formula; symmetry; system; expt.; theory; remark; result
CsNd(SeO3)2; C2/c, no. 15; -; -; r2SCAN shifted to the HSE06 gap; -; "long-wavelength refractive index 1.81; high-frequency dielectric constant ε∞ 3.28; real part of the complex refractive index at 589 nm 1.84; long-wavelength birefringence 0.098; birefringence (λ = 589 nm) 0.106; reciprocal dispersive power 39"
Rb2TiF5; Immm, no. 71; -; -; GAM; -; net magnetization 0.12 μB/atom
SnNbS2; R-3m, no. 166; -; SnNbS2 (P63/mmc): volume = 20.78 Å³/atom (diffraction); r2SCAN+rVV10; -; V/N 21.3 Å3/atom
RuPt5; C2/m, no. 12; -; -; r2SCAN; -; "electric field gradient Vzz at Ru 1.06 ×10²¹ V/m²; magnitude of CQ(Ru) 11.8 MHz; frequency of the uppermost Ru NQR line 3.45 MHz"
K3CmSi2O7; P63/mmc, no. 194; -; -; r2SCAN; -; "magnitude of the Cm spin magnetic moment with spin-orbit coupling 6.22 Bohr magnetons; total spin mag. moment incl. SO coupling 6.83 μB per formula unit"
Fm-3m PbF2(110) on P2/c ScTaO4(110); -; -; -; r2SCAN+rVV10; -; "interface separation energy 1.03 J m⁻²; closest atomic contact across the interface 2.07 Å; interface dipole barrier -1.07 eV"
In2B3N5; I-4m2, no. 119; pressurized to 2 GPa; -; PET-OMat-S (machine-learned potential); -; lowest q = 0 optical phonon frequency ν_opt (minus sign if imaginary) 38.70 cm^-1
K3SbO4; P2/c; (010) surface; -; r2SCAN; -; E_surf 0.36 J m⁻²
La5Bi4As; I4/mmm, no. 139; -; -; r2SCAN+rVV10; -; "interband part of Im ε(ω) at a photon energy of 3 eV 11; interband part of Im ε(ω) at a photon energy of 5 eV 10"
Rb2Si2O5; C2/c; holes; -; HSE06+SOC; The holes are so heavy that they may hop rather than move in bands, which the calculation assumes; "S (600 K, doping 1e+18 cm⁻³) 762 μV/K; S (600 K, doping 1e+19 cm⁻³) 563 μV/K; S (600 K, doping 1e+20 cm⁻³) 365 μV/K; S (600 K, doping 1e+21 cm⁻³) 165 μV/K"
Cu3B7O13I boracite; -; -; -; HSE06; -; largest magnitude of the magnetisation integrated over one Cu-centred atomic sphere 0.80 Bohr magnetons
ordered SrTe0.5Se0.5; R-3m, no. 166; -; -; r2SCAN+rVV10; -; compression modulus 41 GPa
Tl2ZnGeTe4; I-42m, no. 121; -; -; HSE06; -; enthalpy of formation -0.34 eV/atom
ordered Cd0.5Hg0.5S; I-42d, no. 122; +1.5% biaxial strain in (100), no Poisson relaxation; -; PBEsol; -; lowest q = 0 optical phonon frequency ν_opt (minus sign if imaginary) 33.67 cm^-1
Pt8In2As; P4/mmm, no. 123; -; -; r2SCAN; -; "phonon cutoff frequency 236 cm^-1; arithmetic mean of the phonon frequencies 119 cm^-1; Debye temperature from the first moment of the phonon density of states 228 K; largest frequency gap in the phonon band structure 15 cm^-1; vibrational energy at 0 K 22.1 meV/atom; isochoric specific heat capacity (298 K) 0.143 J/(g K)"
C49 titanium disilicide; -; (110) surface plane, film 17.0 angstroms in thickness; TiSi2 (Fddd): work function = 3.95 eV; PBEsol; -; vacuum work function 3.41 eV
MgInAlTe4; I-4, no. 82; [100] axis strained uniaxially by -2%; -; r2SCAN; -; "lowest q = 0 optical phonon frequency ν_opt (minus sign if imaginary) 55.15 cm^-1; orientationally averaged electronic relative permittivity εr,∞ 6.990; zero-frequency electronic refractive index (directional average) 2.644"
BaHoCo4O7; Cmc21; -; -; r2SCAN+U; 4f levels left out; computed Eg^dir 1.08 eV
cesium hexafluoroscandate; Fm-3m, no. 225; -; -; PBEsol+U; -; computed band gap Eg 6.30 eV
barium metavanadate; C2/m, no. 12; -; -; r2SCAN; -; "nearest-neighbour bond length d(V–O) 1.62 Å; nearest-neighbour bond length d(Ba–O) 2.63 Å"
YCuTeS; P21/c, no. 14; copper vacancy (V(Cu)), Δμ at the growth limit of lowest defect ΔHf; -; r2SCAN with HSE06 band edges; -; formation energy ΔEf with the Fermi level at the center of the bandgap 0.09 eV
VN (100) on a V (100) substrate; -; -; -; r2SCAN+rVV10; -; "interface separation energy 5.51 J m⁻²; closest atomic contact across the interface 1.90 Å; CPD -0.166 eV"
tristrontium tungstate; R-3, no. 148; oxygen vacancy (V(O)), at (0.03, 0.18, 0.41), Wyckoff 18f; -; DD-RSH-CAM; further charges may be stable; "(2+/+) double donor level above the valence band 4.62 eV; (2+/+) double donor level below the conduction band 1.74 eV; (+/0) donor level above the valence band 5.16 eV; (+/0) donor level below the conduction band 1.21 eV"
Na2CaMnCl6; R3, no. 146; -; -; r2SCAN+U+rVV10; -; enthalpy of formation -2.13 eV/atom